Simulation summary

| crystal | symmetry | experiment | theory | remark | result |
|---|---|---|---|---|---|
| hexagonal CdSe(101̄0) deposited on In₂Ge₂O₇(111) | - | - | r2SCAN+rVV10 with HSE06 band edges | - | valence band lineup (film measured from the substrate) 2.52 eV; conduction band lineup (film measured from the substrate) 0.0955 eV |
| orthorhombic elemental bismuth | Pnma | Bi (R-3m): volume = 35.39 Å³/atom (diffraction) | r2SCAN | doubtful | cell volume per atom 34.5 Å3/atom |